Simulation summary

According to r2SCAN meta-GGA, MgAs4 (space group P41212) has an ωLO,max of 300 cm⁻¹. According to r2SCAN+SOC, electrons in SmSF (space group P4/nmm) has a S (900 K, doping 1e+18 cm⁻³) of -531 μV/K, a S (900 K, doping 1e+19 cm⁻³) of -334 μV/K and a S (900 K, doping 1e+20 cm⁻³) of -152 μV/K. According to r2SCAN meta-GGA, ThPa2Pu3P6 (space group C2/m) has an absolute value of the spin moment μS at the Pu site (SOC included) of 4.51 μB and a net spin magnetic moment including spin–orbit interaction of 15.30 μB per formula unit. According to r2SCAN with HSE06 band edges, a Pd3Sn gate electrode on hafnium oxide (remark: a learned potential made the glass; doubtful) has a Schottky barrier to the valence band of 3.457 eV. At the BEEF-vdW level, Cu2NiSn (space group Fm-3m) shows a formation energy from the elements of 0.05 eV per atom. In the lab, Cu2NiSn (alloy, Fm-3m) shows a formation enthalpy of -56.39 kJ/mol (298 K, tin solution drop calorimetry). According to r2SCAN meta-GGA, the (116) facet of YThCo4B4 (space group P4/mmm) (nonmagnetic calculation) has a vacuum work function of 3.62 eV. According to r2SCAN+U, elpasolite K2NaFeF6 has a n(K 3p) per atom summed over filled states of 6.0, a K 3p-band center vs. VBM (occupied states) of -10.44 eV, a n(Fe 3d) per atom summed over filled states of 5.5, a Fe 3d-band center vs. VBM (occupied states) of -4.96 eV, a n(F 2p) per atom summed over filled states of 5.8 and a F 2p-band center vs. VBM (occupied states) of -2.01 eV. At the GGA-PBEsol level, TiAg2 (space group P6/mmm) shows a DOS within ~0.4 eV of EF of 0.798 states/eV per atom and a highest zone-center phonon frequency of the computed cell of 210.9 cm⁻¹.